Computed values

At the DFT-PBEsol level, NbMo3 (Cmmm, no. 65) shows a DOS near E_F (about ±0.2 eV) of 0.492 states/eV per atom, an average v_F of 7.068 10⁵ m/s, a shear modulus (VRH average) of 110.5 GPa, a VRH-averaged elastic modulus E of 289.8 GPa, a Poisson's ratio ν_H in the Hill approximation of 0.311 and a polycrystalline longitudinal sound velocity of 6.348 km s⁻¹.

At the DFT-PBEsol level, AgSn2 (Fm-3m, no. 225) (in the PtSn2 lattice) (remark: doubtful) shows a DOS near E_F (about ±0.2 eV) of 0.473 states/eV per atom and an average v_F of 10.95 10⁵ m/s.

According to DFT-PBEsol, Ti2HfC3 (I4/mmm, no. 139) has a DOS near E_F (about ±0.2 eV) of 0.142 states/eV per atom, a shear modulus (VRH average) of 185.5 GPa, a VRH-averaged elastic modulus E of 447.7 GPa, a single-crystal elastic constant C11 of 498.7 GPa, a single-crystal elastic constant C12 of 151.3 GPa and a single-crystal elastic constant C13 of 110.4 GPa.

At the DFT-PBEsol level, VP (P63/mmc) shows a DOS near E_F (about ±0.2 eV) of 0.980 states/eV per atom.

At the DFT-r2SCAN level, Ag5CuSn2 (Pm, no. 6) shows a DOS near E_F (about ±0.2 eV) of 0.246 states/eV per atom.

At the DFT-PBEsol level, the (11-20) surface of ScTaC2 (R-3m) (4.8 Å film) shows a DOS near E_F (about ±0.2 eV) of 0.481 states/eV per atom.

At the DFT-r2SCAN level, beta1-Ni3Si (remark: doubtful: the average over energy may be far from the value at the Fermi level itself, and can even change the other way) shows a DOS near E_F (about ±0.2 eV) of 0.543 states/eV per atom and an average v_F of 1.593 10⁵ m/s.

According to DFT-PBE, WMoC (P3m1, no. 156) has a DOS near E_F (about ±0.2 eV) of 0.477 states/eV per atom and an average v_F of 6.409 10⁵ m/s.

According to DFT-PBEsol, the (11-20) surface of zeta-Nb4C3 (4.7 Å thin film) has a DOS near E_F (about ±0.2 eV) of 0.805 states/eV per atom.

At the DFT-PBE level, In (I4/mmm, no. 139) (external pressure of 1.5 GPa) shows a DOS near E_F (about ±0.2 eV) of 0.459 states/eV per atom, an average v_F of 14.74 10⁵ m/s, an intraband plasma frequency ω_p (isotropic average) of 10.40 eV, a basal-plane Drude plasma energy ħω_p of 10.53 eV, a Drude plasma frequency for light polarized along c of 10.12 eV and a mean ρ_0 × λ over crystal directions of 7.218 10⁻¹⁶ Ω m². In the lab, In (I4/mmm) at ambient pressure shows a plasma energy of 10.9 eV (unrestricted Drude plus two-Lorentz fit).

According to DFT (LDA), the (110) surface of HfZrC2 (P4/mmm) (9.2 Å film) has a DOS near E_F (about ±0.2 eV) of 0.186 states/eV per atom.

At the PW91 level, HfTaNb2C4 (I-4m2, no. 119) shows a DOS near E_F (about ±0.2 eV) of 0.305 states/eV per atom.

At the DFT-PBEsol level, CsCl-type NiBe shows a DOS near E_F (about ±0.2 eV) of 0.467 states/eV per atom, an average v_F of 4.261 10⁵ m/s, a shear modulus (VRH average) of 99.81 GPa, a VRH-averaged elastic modulus E of 256.2 GPa, a single-crystal elastic constant C11 of 270.0 GPa and a single-crystal elastic constant C12 of 160.5 GPa. Measurements on NiBe (Pm-3m) find a Young's modulus of 186 GPa.

According to LDA (VWN), LaH (P63/mmc, no. 194) has a DOS near E_F (about ±0.2 eV) of 0.681 states/eV per atom and an average v_F of 3.310 10⁵ m/s.

According to PBE+SOC, cubic Mg2Sn (-1.5% isotropic strain within the (001) plane) has a DOS near E_F (about ±0.2 eV) of 0.089 states/eV per atom.

According to DFT-PBE, B2 PdCu (Pm-3m, no. 221) (-2.4% isotropic strain within the (001) plane) (remark: doubtful) has a DOS near E_F (about ±0.2 eV) of 0.694 states/eV per atom.

According to DFT-PBEsol, TiTaNb2 (Fm-3m, no. 225) has a DOS near E_F (about ±0.2 eV) of 1.805 states/eV per atom, an average v_F of 4.164 10⁵ m/s, an intraband plasma frequency ω_p (isotropic average) of 7.927 eV and a mean ρ_0 × λ over crystal directions of 3.958 10⁻¹⁶ Ω m².

According to DFT-PBEsol, CsCl-type RuAl has a DOS near E_F (about ±0.2 eV) of 0.767 states/eV per atom, an average v_F of 5.719 10⁵ m/s, an intraband plasma frequency ω_p (isotropic average) of 7.842 eV and a mean ρ_0 × λ over crystal directions of 5.553 10⁻¹⁶ Ω m².

According to revPBE, Nb2SiAs (P63/mmc, no. 194) has a DOS near E_F (about ±0.2 eV) of 0.406 states/eV per atom.

At the PW91 level, B1 TiC (-0.5% [111] uniaxial strain) shows a DOS near E_F (about ±0.2 eV) of 0.146 states/eV per atom.

At the PW91 level, TiWAl6 (P4/mmm, no. 123) shows a DOS near E_F (about ±0.2 eV) of 0.335 states/eV per atom.

At the DFT-PBE level, SrSi2 (P6/mmm, no. 191) shows a DOS near E_F (about ±0.2 eV) of 0.602 states/eV per atom, an average v_F of 6.023 10⁵ m/s, a single-crystal elastic constant C11 of 43.77 GPa, a single-crystal elastic constant C12 of 82.52 GPa, a single-crystal elastic constant C13 of 29.88 GPa and a single-crystal elastic constant C33 of 86.35 GPa.

According to LDA (VWN), NiCuSn2 (P-3m1) (on the lattice of AuCuSn2) has a DOS near E_F (about ±0.2 eV) of 0.527 states/eV per atom and an average v_F of 6.993 10⁵ m/s.

At the DFT-PBEsol level, the (0 0 1) surface of B1 GeC (8.7 Å thin film) (remark: doubtful) shows a DOS near E_F (about ±0.2 eV) of 0.421 states/eV per atom.

According to DFT-PBEsol, rock-salt TaC (Fm-3m) (+1.6% biaxial strain in the (001) plane, other dimensions held) has a DOS near E_F (about ±0.2 eV) of 0.324 states/eV per atom, an average v_F of 9.370 10⁵ m/s, an intraband plasma frequency ω_p (isotropic average) of 8.129 eV, a basal-plane Drude plasma energy ħω_p of 8.114 eV, a Drude plasma frequency for light polarized along c of 8.160 eV and a mean ρ_0 × λ over crystal directions of 7.056 10⁻¹⁶ Ω m². In experiments on unstrained TaC (Fm-3m), the plasma energy is 7.9 eV (fit to optical phase data).

According to optB88-vdW, AlB2-type ScB2 (-0.8% isotropic strain within the (10-10) plane) has a DOS near E_F (about ±0.2 eV) of 0.299 states/eV per atom and an average v_F of 5.902 10⁵ m/s.

At the DFT-PBE level, NaIn (Fd-3m, no. 227) (+2.4% isotropic strain within the (001) plane) shows a DOS near E_F (about ±0.2 eV) of 0.254 states/eV per atom, an average v_F of 7.228 10⁵ m/s, an E_strain of 1.184 meV atom⁻¹ and an average in-plane stress (tensile positive) of 0.484 GPa.

According to DFT-r2SCAN, Ru2CuAl (Pmm2) has a DOS near E_F (about ±0.2 eV) of 0.880 states/eV per atom, an average v_F of 2.943 10⁵ m/s, a shear modulus (VRH average) of 75.38 GPa, a VRH-averaged elastic modulus E of 203.4 GPa, an intraband plasma frequency ω_p (isotropic average) of 4.899 eV and a mean ρ_0 × λ over crystal directions of 8.475 10⁻¹⁶ Ω m².

At the DFT-PBEsol level, TiAg3 (I4/mmm, no. 139) shows a DOS near E_F (about ±0.2 eV) of 0.804 states/eV per atom, an average v_F of 2.925 10⁵ m/s, a spin polarization near E_F of 14.37 % and a maximum atom-resolved spin moment of 0.345 Bohr magnetons.

At the DFT-PBEsol level, beta′-MgAg shows a DOS near E_F (about ±0.2 eV) of 0.286 states/eV per atom, an average v_F of 12.86 10⁵ m/s, an intraband plasma frequency ω_p (isotropic average) of 8.501 eV and a mean ρ_0 × λ over crystal directions of 9.139 10⁻¹⁶ Ω m².

At the DFT-PBE level, Ta2CSi (Pmm2, no. 25) shows a DOS near E_F (about ±0.2 eV) of 0.564 states/eV per atom and an average v_F of 3.244 10⁵ m/s.

At the DFT-PBE level, the (0 1 0) surface of NbW2MoSi8 (Cmmm, no. 65) (4.0 Å thin film) shows a DOS near E_F (about ±0.2 eV) of 1.033 states/eV per atom.